## (331) Ga1 Sb1 surface
r2SCAN+rVV10 results
remark: may be polar
surface energy γ: 0.85 J m-2

## Ca1 Cu4 Si4 Y1 (P4/mmm, No. 123)
DFT-r2SCAN results
Fermi-level DOS projected onto Ca 3d orbitals (per eV per Ca atom): 0.20
Fermi-level DOS projected onto Y 4d orbitals (per eV per Y atom): 0.34
Fermi-level DOS projected onto Cu 3d orbitals (per eV per Cu atom): 0.095
Fermi-level DOS projected onto Si 3p orbitals (per eV per Si atom): 0.29

## Sc3MgN (C2/m)
DFT-r2SCAN results
plasma energy: 2.56 eV
figure of merit ρ0λ: 20.2 ×10⁻¹⁶ Ω m²
lowest plasma frequency ωp: 1.25 eV
highest plasma frequency ωp in any direction: 3.45 eV
resistivity scaling figure of merit ρλ for the best axis: 12.2 ×10⁻¹⁶ Ω m²

## Fe6Co2Al (P-3m1), double counting: fixed, bands: r2scan, kelvin: 600
r2SCAN+DMFT at 600 K with a fixed double counting results
magnetic-ion share of the DMFT DOS at the gap edge where that share is smaller (0 if gapless or if a wide band sets the gap): 0.00 %
mean persistent Fe moment (DMFT): 1.86 Bohr magnetons

## As2 Ba1 Cu3 (C2/m, No. 12)
DFT-r2SCAN results
E_f: -0.51 eV/atom

## F1 O1 Y1 (P21/c, No. 14), S at the F position
r2SCAN with HSE06 band edges results
remark: further charges may be stable
zero-phonon energy for electron capture at a centre of charge 0: 4.80 eV
E_rel (e⁻ capture at q = 0): 1.36 eV
mean phonon energy Eph for capture of an electron by the 0 charge state: 50 meV
HR factor S, lower limit (e⁻ capture, charge state 0): 27.4
luminescence band maximum for radiative capture of an electron by the defect with charge 0: 3.44 eV

## Ge2 In3 La3 Rh1 (P-62m, No. 189)
DFT-r2SCAN results
wavelength of the dip in reflectivity: 490 nm
dip reflectivity R_dip: 49 %

## Cu1 F64 H16 Na15 Pt8 (C2, No. 5)
DFT-r2SCAN results
E_f: -2.07 eV/atom

## B1 Ba2 Br1 N2 (R-3m, No. 166)
r2SCAN+rVV10 results
E above hull: 0.0 meV atom⁻¹
cohesive energy per atom: 5.25 eV/atom
volumetric mass density: 4.34 g/cc

## Co1 Mn1 Si1 (P-62m, No. 189)
DFT-r2SCAN results
size of the Co NMR quadrupolar coupling CQ: 19.2 MHz
highest ν_NQR(Co): 3.80 MHz

## Cu1 In1 N2 Ti4 (P-6m2, No. 187)
r2SCAN+D3(BJ)-ATM+SOC results
N(E) within ~0.2 eV of EF: 0.532 states/eV per atom

## C2 Mo1 Ta1 (P3, No. 143), Nb at the Ta position (site 1 of 3), 1 in 9
DFT-r2SCAN results
N(E) within ~0.4 eV of EF: 0.297 states/eV per atom

## Bi1 O8 Ru1 Sc2 (Cmmm, No. 65)
DFT-r2SCAN results
zz component of the Bi electric-field-gradient tensor in its principal axis system: 34.5 ×10²¹ V/m²
EFG asymmetry (Bi): 0.24
size of the Bi NMR quadrupolar coupling CQ: 352 MHz
highest ν_NQR(Bi): 58.4 MHz
zz component of the Sc electric-field-gradient tensor in its principal axis system: -1.44 ×10²¹ V/m²
EFG asymmetry (Sc): 0.87

## Cd1 Hg1 Te5 Zn3 (Imm2, No. 44)
DFT-PBEsol results
orientationally averaged effective hole mass (harmonic average): 0.119 m₀
Hill shear modulus: 19.17 GPa
aggregate Young's modulus Y (VRH): 50.57 GPa
Hill-averaged Poisson ratio: 0.319
speed of sound (longitudinal, polycrystalline): 3.389 km/s

## La1 Se4 U1 (C2/m, No. 12)
r2SCAN+rVV10 shifted to the HSE06 gap results
n (λ = 589 nm, E nearly ⊥ bc): 3.15
refractive index at 589 nm at 9° to the c axis: 3.37
principal refractive index at 589 nm (4° from b): 3.76

## Pcca BiGaO3(001)/Fm-3m MgS(100)
r2SCAN+rVV10 results
separation work: 0.99 J m-2
minimum interfacial distance: 1.98 Å
interfacial dipole shift: 0.04 eV

## Sn1 Te4 Zr1 (Cmc21, No. 36), freestanding sheet, 1 layer
PET-MAD-S 1.6+D3(BJ) (machine-learned potential) results
cleavage energy: 0.36 J m-2

## MgCd2O3 (Cmc21), (110) surface, ending in O over Cd, from the bulk band edges
DFT-r2SCAN results
surface electron affinity: 4.89 eV

## As4 Mg1 Sn2 Zn1 (I-4, No. 82), Mg antisite on the Sn site, site 2d at 0 0.5 0.75, in the growth that favours it most
r2SCAN+rVV10 with HSE06 band edges results
remark: further charges may be stable
formation energy in the -1 charge state with the Fermi level at the valence band maximum: 2.01 eV
formation energy in the -2 charge state with the Fermi level at the valence band maximum: 2.33 eV

## CuAu (C2/m)
DFT-HSE06 results
computed energy band gap: 0.00 eV

## Au1 Br3 Fr4 (Cmmm, No. 65)
DFT-HSE06 results
volume: 53.0 Å³ per atom

## Al8 Ba1 Sc3 (P3m1, No. 156)
SCAN results
remark: doubtful: it includes the strain energy of another functional's geometry
E_f: -0.34 eV/atom

## N1 O1 S2 Y3 (C2/m, No. 12), N antisite on the S site, site 4i at 0.22 0 0.15
r2SCAN with HSE06 band edges results
zero-phonon energy for electron capture at a centre of charge 0: 2.33 eV
E_rel (e⁻ capture at q = 0): 0.68 eV
mean phonon energy Eph for capture of an electron by the 0 charge state: 39 meV
HR factor S, lower limit (e⁻ capture, charge state 0): 17.2
classical barrier for electron capture by multiphonon emission at a center of charge 0: 1.01 eV
luminescence band maximum for radiative capture of an electron by the defect with charge 0: 1.65 eV

## Al1 N1, Al vacancy adjacent to Ca at the Al position
DFT-HSE06 results
remark: Ca_Al–v_Al(+1) can rearrange into a lower defect; the host may rearrange around Ca_Al–v_Al(+1); the host may rearrange around Ca_Al–v_Al(0); Ca_Al–v_Al can rearrange into a lower defect
charge-state transition level (+/0) referenced to the VBM: 1.38 eV
donor ionization energy (+/0): 4.22 eV

## Cd3 Mg2 Sc2 Zn1 (P-4m2, No. 115)
PET-OMat-S (machine-learned potential) results
remark: without LO-TO splitting
maximum zone-center phonon frequency (no LO-TO splitting): 234 cm^-1

## Cu5 Mg7 Y1 (Imm2, No. 44)
DFT-r2SCAN results
Fermi-level DOS projected onto Y 4d orbitals (per eV per Y atom): 1.59
Fermi-level DOS projected onto Cu 3d orbitals (per eV per Cu atom): 0.082

## Sr2CaP4 (Fdd2)
r2SCAN+rVV10 results
√⟨u_a²⟩ of P at 298 K: 0.095 Å
rms displacement u_rms of P along [010] at T = 298 K: 0.098 Å
root mean square atomic displacement (P, ∥ c, 298 K): 0.092 Å

## In2 S8 Zn5 (I-4m2, No. 119)
GW (G₀W₀@r2SCAN) results
computed Eg^dir: 2.96 eV
quasi-particle pole strength at the valence band top: 0.77
quasiparticle renormalization factor Z at the CBM: 0.81
computed band gap including spin-orbit coupling: 2.95 eV
computed lowest direct energy gap with spin–orbit effects: 2.95 eV
measured: In2 S8 Zn5 (P3m1): band gap 2.88 eV (powder, diffuse reflectance); In2 S8 Zn5 (hexagonal): band gap 2.84 eV

## Ba2 S2 Te2 Zr1 (I4/mmm, No. 139)
r2SCAN+rVV10 results
hole effective mass in the ab plane: 0.67 m₀
hole effective mass along [001]: 0.26 m₀

## YCoIr2Ga4 (R-3m)
DFT-r2SCAN results
volume: 16.0 Å³ per atom

## Fe8 Nb1 Ti3 (R3m, No. 160)
DFT-r2SCAN results
Fermi-level DOS projected onto Ti 3d orbitals (per eV per Ti atom): 0.66
Fermi-level DOS projected onto Nb 4d orbitals (per eV per Nb atom): 0.91
Fermi-level DOS projected onto Fe 3d orbitals (per eV per Fe atom): 0.47

## (001) Pt2Mo-type MoNi2 surface (Immm, No. 71), top layer Ni, then Mo
DFT-r2SCAN results
out-of-plane displacement of outer nickel atoms (positive away from the slab centre): -0.10 Å